Computed values

HISS gives monoclinic Al2Se3 [Cc] (+1% (001) biaxial strain) a calculated lowest direct bandgap of 3.454 eV, a strain-induced change in total energy of 0.943 meV atom⁻¹ and an average in-plane stress (tensile positive) of 0.586 GPa. Experiment gives unstrained Al2Se3 (Cc) a band gap of 3.1 eV.
DFT (r2SCAN) predicts that tetragonal LaIrSi3 [I4mm] has an ε1 at 633 nm of -1.5 and an ε″(633 nm) of 21.
r²SCAN+rVV10 gives orthorhombic TaVMn [Imma] a maximum atomic magnetic moment μ_max of 1.85 μB, a magnetization of 0.00 T, a modulus of the electron spin polarization P(EF) of 0.00 % and an energy by which FM order is favored over the best competing order of -13.3 meV per magnetic atom.
DFT (r2SCAN) gives tetragonal NiZr2N2 [I4/mmm] a N_3d(EF) of Ni in states/(eV·Ni atom) of 0.63, a N_4d(EF) of Zr in states/(eV·Zr atom) of 0.56 and a N_2p(EF) of N in states/(eV·N atom) of 0.057.
DFT (r2SCAN) predicts that TbOsGa3 [Pm-3m] has an average Bader charge of Tb of 1.50 e, an average Bader charge of Os of -1.33 e and an average Bader charge of Ga of -0.06 e.
r²SCAN+D3(BJ) gives orthorhombic CdSnO2 [Pmm2] (pressure: 8 GPa) (remark: doubtful) a harmonic mean of the directional hole effective masses of 0.397 m₀.
r²SCAN + spin-orbit coupling gives tetragonal Ag4ZrSe4 [I-42m] an intrinsic Seebeck coefficient at 900 K of -506 uV/K.
r²SCAN+D3(BJ) predicts that rhombohedral Bi2S2Se [R-3m] has an enthalpy of formation of -0.44 eV/atom.